Mg12PdIn3 [P4/mmm] was studied in DFT-r2SCAN, where its mean atomic volume equals 21.1 A^3/atom.

Sr2OsBiO6 [No. 148] was studied in DFT-r2SCAN, where its mean atomic volume equals 14.6 A^3/atom.

Y2CoPdC [No. 123] was studied in DFT-r2SCAN, where its mean atomic volume equals 17.6 A^3/atom.

RhPtCu4 [P4/mmm] was studied in r2SCAN+SOC, where its mean atomic volume equals 12.6 A^3/atom.

HfMnC [No. 189] was studied in DFT-r2SCAN, where its mean atomic volume equals 11.1 A^3/atom.

SrLa2CuO5 [No. 12] was studied in DFT-r2SCAN, where its mean atomic volume equals 15.0 A^3/atom.

Within PET-OMat-S (machine-learned potential), IrNiCu3Al5 [Cm] is found to have a mean atomic volume of 14.0 A^3/atom.

SrPb2SnTe4 [No. 123] was studied in MACE-MPA-0 (machine-learned potential), where its mean atomic volume equals 35.5 A^3/atom.

NpPN [No. 63] was studied in DFT-r2SCAN, where its mean atomic volume equals 16.0 A^3/atom.

Al3CrVSiO12 [P-1] was studied in DFT-r2SCAN, where its mean atomic volume equals 11.4 A^3/atom.

Within r2SCAN+rVV10, Na2TlOsBr8 [No. 10] is found to have a mean atomic volume of 28.6 A^3/atom.

ScCoZn2 [No. 63] was studied in DFT-r2SCAN, where its mean atomic volume equals 15.2 A^3/atom.

W6Mo [No. 12] was studied in DFT-r2SCAN, where its mean atomic volume equals 15.9 A^3/atom.

Hf2RhGa2 [No. 127] was studied in DFT-r2SCAN, where its mean atomic volume equals 17.1 A^3/atom.

Within DFT-r2SCAN, Zr3Fe2Cu2P4 [No. 164] is found to have a mean atomic volume of 15.0 A^3/atom.

Within r2SCAN+rVV10, Hg2PBrCl [No. 12] is found to have a mean atomic volume of 24.5 A^3/atom.

Within revPBE+D3, monoclinic samaria is found to have a mean atomic volume of 15.0 A^3/atom. As measured, it has a volume of 14.97 Å³/atom (diffraction).

CaSeS [No. 63] was studied in vdW-DF3-opt1, where its mean atomic volume equals 23.7 A^3/atom.

Ga3NAs2 [P3m1] was studied in DFT-HSE06, where its mean atomic volume equals 18.9 A^3/atom.

Within DFT-r2SCAN, Ca2ScInO5 [Cmc21] is found to have a mean atomic volume of 13.5 A^3/atom.

Within r2SCAN+U, Li2PbNiO4 [No. 74] is found to have a mean atomic volume of 10.4 A^3/atom.

Within DFT-r2SCAN, CdCoNiPb [No. 216] is found to have a mean atomic volume of 16.3 A^3/atom.

Ni2Bi [Fd-3m] was studied in TPSS, where its mean atomic volume equals 15.4 A^3/atom.

Within DFT-PBEsol, CuSn2 [No. 62] is found to have a mean atomic volume of 20.9 A^3/atom.

Within r2SCAN+U, SrCuVO4(OH) [No. 19] is found to have a mean atomic volume of 11.9 A^3/atom.

Within DFT-r2SCAN, La6Zn2In [Immm] is found to have a mean atomic volume of 31.7 A^3/atom.

ScCo2Hf [Fm-3m] was studied in PET-OMat-S (machine-learned potential), where its mean atomic volume equals 15.5 A^3/atom.

Within DFT-PBEsol, CsKCd2As2 [No. 164] is found to have a mean atomic volume of 31.6 A^3/atom.

platinum silicide (PtSi) [No. 198] was studied in DFT-r2SCAN, where its mean atomic volume equals 15.0 A^3/atom. Experiment gives PtSi (Pnma) a volume of 14.79 Å³/atom (diffraction).

Sc2Sn [P63/mmc] was studied in DFT-PBEsol, where its mean atomic volume equals 21.8 A^3/atom.

Within vdW-DF, Al2S3 [C2/m] (-3% biaxial strain in the (001) plane) is found to have a mean atomic volume of 22.9 A^3/atom.

Ca5Ir3S12 [No. 189] (uniaxial [1-100] strain of +1.6%) was studied in DFT-HSE06, where its mean atomic volume equals 20.2 A^3/atom.